Calculated properties

Compound & Symmetry & Case & Method & Remark & Result \\
\hline
Sr5Ge2N6 & C2/c & S on N's site, site 8f at 0.22 0.07 0.44 & r²SCAN with HSE06 band edges & - & (-/+) charge transition level above the VBM 2.02 eV \\
ScB3O6 & C2 & - & r²SCANh, of the electrons alone, at long wavelengths & - & refractive index anisotropy (Δn) 0.104; refractive index (RI) 1.634 \\
triclinic calcium fluosilicate & P-1, No. 2 & - & a hybrid's calculation of manganese's light (HSE06 ΔSCF on r²SCAN+U's structure, scaled to measurement) & - & E$_{em}$(Mn²⁺) 2.27 eV \\
RbBe$_{2}$P$_{3}$O$_{10}$ & C2/c, monoclinic & - & DFT-HSE06 & - & calculated band gap 7.60 eV \\
Mg$_{3}$ZnO$_{4}$ & Pm$\bar{3}$m, cubic & hole transport & r²SCAN with spin–orbit coupling & - & thermoelectric power (TEP) at 300 K with doping of 1e+18 per cubic centimetre 691 uV/K; thermoelectric power (TEP) at 300 K with doping of 1e+19 per cubic centimetre 492 uV/K; thermoelectric power (TEP) at 300 K with doping of 1e+20 per cubic centimetre 294 uV/K; thermoelectric power (TEP) at 300 K with doping of 1e+21 per cubic centimetre 100 uV/K \\
KUS3 & P63/mmc & - & DFT-r2SCAN & - & calculated Kane energy at the minimum direct band gap 0.00 eV \\
MgGa$_{2}$SnO$_{6}$ & R3, rhombohedral & - & DFT-r2SCAN & signs depend on the cell's orientation & e$_{11}$ -0.17 C/m2; e$_{14}$ 0.08 C/m2; e$_{15}$ 0.60 C/m2; e$_{22}$ 0.21 C/m2; e$_{31}$ 0.56 C/m2; e$_{33}$ 0.97 C/m2 \\
Ir$_{2}$CoZn & - & slab cut parallel to the (100) plane, approximately 9 Å thick & DFT-r2SCAN & doubtful & density of states N(E) averaged over approximately E$_{F}$ ± 0.2 eV 0.749 states/eV per atom; spin polarization around the Fermi energy -26.64 %; maximum site-projected spin moment 2.009 Bohr magnetons \\
LiBaB3O6 & C2221 & - & DFT-r2SCAN & - & ΔE$_{f}$ -2.68 eV atom⁻¹ \\
IrSF & R3m, rhombohedral & temp. 600 K & r²SCAN+rVV10 & - & κ$_{lat}$ 14 W/mK; phonon thermal conductivity of the isotopically pure crystal 14 W/mK; κ$_{lat}$ (grain size 100 nm) 8.5 W/mK; thermal diffusivity of the lattice 5.4 mm²/s; isochoric volumetric heat capacity 2.53 MJ/(m³ K); specific-heat-weighted anharmonic phonon linewidth in percent of frequency 3.4 \\
lithium metaplumbate (Li$_{2}$PbO$_{3}$) & C2/c, monoclinic & - & DFT-r2SCAN & - & highest polar LO phonon frequency 681 cm⁻¹ \\
Bi3SCl7 & P3m1 & - & r²SCAN+rVV10 & - & calculated lowest direct bandgap 3.08 eV; bandgap calculated with spin–orbit coupling (SOC) 2.12 eV \\
largely disordered LaNb/amorphous zirconia stack, with 7 O/nm² at the interface & - & - & DFT-r2SCAN & a learned potential made the glass; this method failed its lab check & effective work function 3.437 eV \\
Ga$_2$Zn$_2$YLa & P$\bar{3}$m1 & - & DFT-r2SCAN & - & EFG V$_{zz}$ (Zn) 7.06 ×10²¹ V/m²; quadrupole asymmetry parameter for zinc 0.00; Zn quadrupolar coupling constant C$_{Q}$ (absolute value) 20.8 MHz; highest Zn NQR frequency 6.25 MHz; EFG V$_{zz}$ (Ga) 3.91 ×10²¹ V/m²; quadrupole asymmetry parameter for gallium 0.00 \\
MnPtNi$_{2}$N & P4/mmm, tetragonal & - & HISS & - & maximum site-projected spin moment 3.739 Bohr magnetons \\
NiPtGeO$_{6}$ & P$\bar{3}$1c, trigonal & - & r²SCAN+U & - & EFG V$_{zz}$ (Ni) -0.80 ×10²¹ V/m²; quadrupole asymmetry parameter for nickel 0.00; Ni quadrupolar coupling constant C$_{Q}$ (absolute value) 3.13 MHz; highest Ni NQR frequency 1.56 MHz; EFG V$_{zz}$ (Ge) 3.17 ×10²¹ V/m²; quadrupole asymmetry parameter for germanium 0.00 \\
La$_{3}$CSb & Pm$\bar{3}$m, cubic & - & r²SCAN+rVV10 & - & density ρ 6.63 g/cm^3; E$_{hull}$ (compound itself excluded from the hull) 58 meV per atom; energy of cohesion 5.36 eV atom⁻¹; electronic DOS g(E$_{F}$) 0.71 per eV per atom \\
amorphous Ge44Se35Te21 & - & - & DFT-r2SCAN & a learned potential made the glass & zero-frequency dielectric constant 21.252 \\
pyrochlore gadolinium ruthenate & - & - & PBEsol+DMFT at 600 K & - & spectral weight on magnetic ions normalised to the total at the poorer edge of the DMFT energy gap, assigned 0 if there is no gap or a broad band sets it 0.00 % \\
Sr$_{3}$Ge$_{2}$As$_{4}$ & P2$_{1}$/c, monoclinic & (10$\bar{1}$)-oriented surface, top layer Ge, then GeAs, from the bulk band edges & DFT-HSE06 & - & surface electron affinity (EA) 2.81 eV \\
C12H22N4O2 & Fdd2 & - & r²SCAN+rVV10 & - & number of electrons in occupied 2p states per N atom 3.4; N 2p-band center vs. VBM (occupied states) -4.87 eV \\
Ag$_{4}$SnP$_{10}$ & R3m, rhombohedral & - & DFT-r2SCAN & - & 298 K rms displacement ⟨u_c²⟩^(1/2) of silver atoms 0.102 angstrom; u$_{rms}$,⊥c(Ag, 298 K) 0.113 angstrom; 298 K rms displacement ⟨u_c²⟩^(1/2) of tin atoms 0.095 angstrom; u$_{rms}$,⊥c(Sn, 298 K) 0.096 angstrom; 298 K rms displacement ⟨u_c²⟩^(1/2) of phosphorus atoms 0.088 angstrom; u$_{rms}$,⊥c(P, 298 K) 0.088 angstrom \\
Ti$_{2}$NbWO$_{8}$ & P2/m, monoclinic & - & r²SCAN+U & - & largest atomic magnetic moment 0.76 Bohr magnetons; saturation magnetisation μ_0M_s 0.00 T; energy of the lowest non-ferromagnetic order relative to the ferromagnetic state -102.7 meV per magnetic atom \\
magnesium sulfide (MgS) & R3m, rhombohedral & mobile electrons & r²SCAN with spin–orbit coupling & - & peak thermoelectric power factor per relaxation time at 300 K for a thermopower magnitude of 100 μV/K or more 2.2 ×10¹⁰ W/(m K² s) \\